NaCl-type barium monosulfide (BaS) was studied in PET-OMAD-S (machine-learned potential), where its average linear CTE at 300 K equals 12.96 10⁻⁶/K, its mean Gruneisen parameter ⟨γ⟩ (300 K) equals 1.369, its constant-pressure heat capacity at 300 K equals 48.92 J/(mol K) and its standard entropy at 298.15 K equals 80.76 J/(mol K). Experimentally, it has a linear thermal expansion coefficient of 12 10⁻⁶/K (cubic, 298 to 1273 K), a heat capacity of 49.38 J/(mol K) (295 K, low-temperature calorimetry) and a standard entropy of 18.7 cal/(mol K) (298.15 K, low-temperature calorimetry).

Mg6BiSb3 (space group Cm) was studied in DFT (PBEsol), where its average linear CTE at 300 K equals 17.34 10⁻⁶/K, its mean Gruneisen parameter ⟨γ⟩ (300 K) equals 1.524, its constant-pressure heat capacity at 300 K equals 242.9 J/(mol K) and its standard entropy at 298.15 K equals 391.6 J/(mol K).

Within PET-OMAD-S (machine-learned potential), cubic NaLiSe (space group F-43m) is found to have an average linear CTE at 300 K of 23.31 10⁻⁶/K, a mean Gruneisen parameter ⟨γ⟩ (300 K) of 1.135, a constant-pressure heat capacity at 300 K of 71.58 J/(mol K) and a standard entropy at 298.15 K of 100.17 J/(mol K).

Within DFT (PBEsol), cubic boron monoarsenide (BAs) (space group F-43m) (at a pressure of 12 GPa) is found to have an average linear CTE at 300 K of 2.603 10⁻⁶/K, a mean Gruneisen parameter ⟨γ⟩ (300 K) of 0.691, a constant-pressure heat capacity at 300 K of 32.60 J/(mol K) and a standard entropy at 298.15 K of 29.84 J/(mol K). In experiments on BAs (F-43m) at ambient pressure, the linear thermal expansion coefficient is 4.2 10⁻⁶/K (298 K, X-ray diffraction), the heat capacity is 34.98 J/(mol K) (300 K, handbook value) and the standard entropy is 31.5 J/(mol K) (298 K). In experiments on BAs (cubic, F-43m) at ambient pressure, the Grüneisen parameter is 0.82.

Within PET-OMat, quasi-harmonic to first order, at constant pressure, on a structure that the potential relaxed and DFT didn't, AlU3O6(OH)6 (space group R-3) is found to have a constant-pressure heat capacity at 300 K from a machine-learning potential of 372 J/(mol K).

Within PET-OMAD-S (machine-learned potential), cubic ordered Rb<sub>0.25</sub>K<sub>0.75</sub>Cl (space group Pm-3m) is found to have an average linear CTE at 300 K of 40.29 10⁻⁶/K, a mean Gruneisen parameter ⟨γ⟩ (300 K) of 1.668, a constant-pressure heat capacity at 300 K of 51.72 J/(mol K) and a standard entropy at 298.15 K of 87.96 J/(mol K).

Within PET-OMAD, quasi-harmonic to first order, at constant pressure (on a structure that the potential relaxed and DFT didn't), half-Heusler TaFeSb is found to have a constant-pressure heat capacity at 300 K from a machine-learning potential of 70.2 J/(mol K).

orthorhombic CoSeI (space group Pmmn) was studied in PBEsol+DMFT at 600 K, where its magnetic-ion share of the DMFT DOS at the gap edge where that share is smaller (0 if gapless or if a wide band sets the gap) equals 0.0 % and its electronic heat capacity coefficient by DMFT equals 3.6 mJ/(mol K²).

Within DFT (PBEsol), matlockite-type BaFCl (space group P4/nmm) is found to have a lowest zone-center optical phonon frequency (negative if imaginary) of 80.20 cm⁻¹, an average linear CTE at 300 K of 21.93 10⁻⁶/K, a linear thermal expansivity normal to the c-axis at 300 K of 26.00 10⁻⁶/K, a linear thermal expansion coefficient parallel to the c axis at 300 K of 13.78 10⁻⁶/K, a mean Gruneisen parameter ⟨γ⟩ (300 K) of 1.817 and a constant-pressure heat capacity at 300 K of 73.47 J/(mol K).

Within DFT (PBEsol), hexagonal close-packed yttrium (Y) (at a pressure of 1 GPa) is found to have a lowest zone-center optical phonon frequency (negative if imaginary) of 89.12 cm⁻¹, an average linear CTE at 300 K of 6.194 10⁻⁶/K, a mean Gruneisen parameter ⟨γ⟩ (300 K) of 0.597, a constant-pressure heat capacity at 300 K of 25.68 J/(mol K) and a standard entropy at 298.15 K of 44.11 J/(mol K). Experimentally, Y (P63/mmc) at ambient pressure has a Grüneisen parameter of 1 (295 K, from tabulated expansion) and a heat capacity of 26.4 J/(mol K) (298 K). Experimentally, Y (hcp, P63/mmc) at ambient pressure has a linear thermal expansion coefficient of 10.6 10⁻⁶/K. Experimentally, Y (α, P63/mmc) at ambient pressure has a standard entropy of 44.4 J/(mol K) (298 K).

Within DFT (PBEsol), ZnO (space group F-43m) is found to have an average linear CTE at 300 K of 3.361 10⁻⁶/K, a mean Gruneisen parameter ⟨γ⟩ (300 K) of 0.521, a constant-pressure heat capacity at 300 K of 40.24 J/(mol K) and a standard entropy at 298.15 K of 45.24 J/(mol K). Experiment gives ZnO (P63mc) a linear thermal expansion coefficient of 4 10⁻⁶/K (average coefficient) and a Grüneisen parameter of 0.81. Experiment gives ZnO (zincite, P63mc) a heat capacity of 40.25 J/(mol K) (298 K) and a standard entropy of 43.64 J/(mol K) (298 K).

orthorhombic TiGe (space group Cmcm) (element: Ge) was studied in PBEsol, harmonic, at constant volume, where its PBEsol harmonic phonon heat capacity C<sub>V</sub> at 298 K equals 45.4 J/(mol K).

Within PBEsol, harmonic, rhombohedral NaSbN<sub>2</sub> (space group R-3m) (element: Sb) is found to have a ratio of upper to lower edge frequency of the lowest phonon band gap (PBEsol, 1 if no gap) of 1.22, a ZPE (PBEsol) of 63.4 meV atom⁻¹, a vibrational entropy at 298 K (PBEsol) of 77.6 J/(mol K), a PBEsol harmonic phonon heat capacity C<sub>V</sub> at 298 K of 78.0 J/(mol K), an average Sb vibrational frequency (PBEsol) of 201 cm⁻¹ and a Sb RMS thermal displacement per Cartesian direction at 298 K from PBEsol of 0.057 Å.

Within a learned potential, quasi-harmonic to first order, at constant pressure, on a structure that the potential relaxed and DFT didn't, BaIr4As12 (space group Im-3) is found to have a constant-pressure heat capacity at 300 K from a machine-learning potential of 400 J/(mol K).

orthorhombic RbCd<sub>2</sub> (space group Imma) (temperature: 100) was studied in self-consistent phonons (a learned potential corrected by r²SCAN, on DFT's structure as the potential relaxed it when warm), where its lattice vibrational entropy at T = 100 K (SCPH, ML force field corrected to r2SCAN) equals 88.2 J/(mol K) and its lowest temperature of dynamical stability from SCPH with an r2SCAN-corrected MLIP equals 0.0 K.

monoclinic Li<sub>2</sub>BiInS<sub>4</sub> (space group C2/c) was studied in r²SCAN, harmonic, where its r2SCAN ratio of the top to the bottom of the first phonon gap (1 if gapless) equals 1, its zero-point energy E<sub>ZP</sub> from r2SCAN phonons equals 31.6 meV atom⁻¹ and its harmonic vibrational entropy at 298 K from r2SCAN equals 272.0 J/(mol K).